Simulation summary

Task: estimate the HISS result for CaIn2SnO6 [R3, no. 146] (+0.75% biaxial strain in the (10-10) plane).
Answer: theoretical band gap 4.25 eV

Task: estimate the r²SCAN+SOC result for holes in Ag2HgGeTeSe3 [Cm, no. 8] (remark: The undoped crystal's own electrons and holes change the coefficient by 10 μV/K or more up to 10¹⁹ per cm³ at 300 K, up to 10²⁰ at 600 K and up to 10²⁰ at 900 K, and the second set's often at heavier doping and lower temperature too. Those values, of which some even have their sign reversed, hang on the gap, and on giving electrons and holes the same relaxation time. r2SCAN usually makes a gap too narrow. HSE06 gives these bands a gap of 0.35 eV).
Answer: Seebeck coefficient at 300 K (doping 1e+18 per cm³) -4 μV/K, Seebeck coefficient at 300 K (doping 1e+19 per cm³) 196 μV/K, Seebeck coefficient at 300 K (doping 1e+20 per cm³) 136 μV/K and Seebeck coefficient at 300 K (doping 1e+21 per cm³) 50 μV/K

Task: estimate the r²SCAN+U result for V2SiO4 [Fd-3m, no. 227].
Answer: vibrational free energy (50 K) 84 meV/atom, vibrational free energy (100 K) 83 meV/atom, vibrational free energy (200 K) 78 meV/atom, vibrational free energy (298 K) 67 meV/atom, vibrational free energy (600 K) 0.0 meV/atom and vibrational free energy (1000 K) -141 meV/atom

Task: estimate the HSE06 result for MgAl6O10 [Cm, no. 8].
Answer: theoretical band gap with spin-orbit coupling 4.70 eV

Task: estimate the r²SCAN+SOC result for holes in Ca3Zr2O7 [Cmcm, no. 63].
Answer: Seebeck coefficient at 300 K (doping 1e+18 per cm³) 672 μV/K, Seebeck coefficient at 300 K (doping 1e+19 per cm³) 475 μV/K, Seebeck coefficient at 300 K (doping 1e+20 per cm³) 284 μV/K and Seebeck coefficient at 300 K (doping 1e+21 per cm³) 122 μV/K

Q: What does r²SCAN+U give for RbMnPaO5 [Cc, no. 9]?
A: The nearest neighbours (Mn–O) is 1.76 Å, the nearest neighbours (Pa–O) is 2.11 Å and the nearest neighbours (Rb–O) is 2.69 Å.

Task: estimate the r2SCAN result for TiCu2Al deposited on GaAs(100).
Answer: interface energy 0.85 J/m²

Q: What does r²SCAN+rVV10 shifted to the HSE06 gap give for K2CdNpS4 [P2/m, no. 10]?
A: The theoretical onset above band gap is 0.16 eV, the onset of direct absorption at 10 per μm is 3.52 eV, the direct absorption at 589 nm is 0.00 per μm and the efficiency of an ideal solar cell 0.5 μm thick by direct absorption is 10.8 %.

Task: estimate the r2SCAN result for K2ZrF6 [C2/c, no. 15] (at 300 K).
Answer: frequency below which heat is carried (50%) 55 cm-1 and frequency below which heat is carried (90%) 419 cm-1

Task: estimate the r2SCAN result for CaZrAu2Ga2 [P-6m2, no. 187].
Answer: unscreened plasma energy of free electrons 3.69 eV, least unscreened plasma energy over polarisations 3.19 eV, lowest plasmon 13.01 eV, sunlight absorbed by an opaque piece 50 %, daylight through a 10 nm film 23 % and width of hyperbolic range 0.00 eV

Task: estimate the HSE06 result for NdCoAsO [P4/nmm, no. 129] (remark: 4f moments left out).
Answer: sizes of the largest moments within atomic spheres (Co) 0.83 μB
Experiment gives it an ordered moment of 0.32 μB (tetragonal ZrCuSiAs type, for Co, 0.3 K, powder neutron diffraction).

Q: What does r2SCAN give for TiCuZn6 [Amm2, no. 38]?
A: The plasma frequency is 3.39 eV, the rms Fermi velocity is 4.20 ×10⁵ m/s, the resistivity times mean free path is 20.0 ×10⁻¹⁶ Ω m², the lowest plasma frequency is 3.09 eV, the highest plasma frequency is 3.64 eV and the resistivity times mean free path along best axis is 18.0 ×10⁻¹⁶ Ω m².

Task: estimate the r²SCAN+rVV10 result for MoO2Cl2 [Pmm2, no. 25].
Answer: electrons per atom (filled shells, Mo 4d) 3.5, band centre from the valence band top (filled shells, Mo 4d) -4.15 eV, electrons per atom (filled shells, O 2p) 4.6, band centre from the valence band top (filled shells, O 2p) -3.23 eV, electrons per atom (filled shells, Cl 3p) 5.3 and band centre from the valence band top (filled shells, Cl 3p) -1.14 eV

Task: estimate the r2SCAN result for Rh4CuAl3 [Pmmm, no. 47].
Answer: states at the Fermi level 0.43 per eV per atom

Task: estimate the r²SCAN with HSE06 band edges result for N vacancy in Si2ON2 [Cmc21] (in the growth that favours it most) (remark: further charges may be stable).
Answer: formation energy with Fermi level at valence band top (charge +1) 0.61 eV, formation energy with Fermi level at valence band top (charge 0) 3.59 eV, formation energy with Fermi level at valence band top (charge -1) 7.32 eV, formation energy with Fermi level at valence band top (charge -2) 13.41 eV and formation energy with Fermi level at valence band top (charge -3) 20.48 eV

Task: estimate the r²SCAN+rVV10 result for K6InTe4Cl [P6_3mc, no. 186] (remark: without LO-TO splitting).
Answer: highest zone-center phonon 184 cm-1

Q: What does PBEsol give for MgPSe [Pmn21]?
A: The density of states within about 0.2 eV of the Fermi level is 0.337 states/eV per atom, the shear modulus (Hill average) is 26.98 GPa, the Young's modulus (Hill average) is 69.77 GPa, the Drude plasma energy (mean over directions) is 3.403 eV, the resistivity times mean free path, ρλ (mean over directions) is 24.98 10⁻¹⁶ Ω m² and the Poisson's ratio (Hill average) is 0.293.

Task: estimate the r²SCAN+rVV10 result for Na2PtSe2 [Cmc2_1, no. 36].
Answer: lattice thermal conductivity in its best direction at 300 K by the Boltzmann equation in r2SCAN 4.82 W/(m K)

Task: estimate the HSE06 result for Ba3Ru2OsO9 [R-3m].
Answer: theoretical least direct gap 0.75 eV

Task: estimate the r²SCAN+rVV10 result for ScTe2 [C2/m].
Answer: volume 26.5 Å³/atom

Task: estimate the r2SCAN result for Al4Si3 [P-4m2, no. 115].
Answer: density 2.62 g/cm³, energy above competing phases 150 meV/atom, cohesive energy 3.90 eV/atom and states at Fermi level 0.31 per eV per atom

Task: estimate the r2SCAN result for CrCo5 [Cm, no. 8].
Answer: formation energy 0.17 eV/atom

Task: estimate the r²SCAN+rVV10 with HSE06 band edges result for the Ba2SnO4(001) (I4/mmm)/InPS4(100) (I-4) interface.
Answer: valence offset (film less substrate) 1.68 eV and conduction offset (film less substrate) 2.64 eV

Q: What does r2SCAN give for SrIrIn6 [P4/mmm, no. 123]?
A: The field gradient Vzz (Sr) is 4.41 ×10²¹ V/m², the field gradient's asymmetry (Sr) is 0.00, the quadrupole coupling size (Sr) is 32.5 MHz and the highest NQR line (Sr) is 5.42 MHz.

Q: What does r2SCAN give for Y5ScIr6 [Cmmm, no. 65]?
A: The permittivity at 633 nm (ε1) is -9.5 and the permittivity at 633 nm (ε2) is 10.

Q: What does PBEsol+DMFT give for SrCo4P3 [P4/mmm, no. 123]?
A: The largest lasting moment of a d shell in the paramagnet is 0.078 μB, the largest instantaneous moment of a d shell is 1.383 μB and the mass enhancement of the quasiparticles is 1.255.

Task: estimate the r2SCAN result for MgCuSn [P-62m, no. 189].
Answer: width of hyperbolic range 0.00 eV and mean interband ε2 from 800 to 2500 nm 50

Task: estimate the EAM (force field) result for the (010) facet of ZrPt4Pd [Cmcm, no. 63] (11.9 Å film).
Answer: surface energy 1.76 J/m2

Task: estimate the r2SCAN result for TiIrZnAl [F-43m, no. 216].
Answer: electron Frohlich coupling 0.594, electron polaron binding 14 meV, electron polaron mass 1.4 m_e, hole Frohlich coupling 0.463, hole polaron binding 11 meV and hole polaron mass 0.92 m_e

Q: What does r2SCAN give for NaAlF4 [Cmcm, no. 63]?
A: The elastic constant (C44) is 29.7 GPa, the elastic constant (C55) is 53.4 GPa and the elastic constant (C66) is 38.0 GPa.

Task: estimate the HSE06 result for the (001) surface of SnS2O6F2 [P21/c] (ending in O over O, S, F, O, F and Sn, from the bulk band edges).
Answer: surface electron affinity 3.88 eV

Q: What does r²SCAN+rVV10 give for CuAuTa2Se5 [P21/m] (no spin)?
A: The formation energy is -0.65 eV/atom.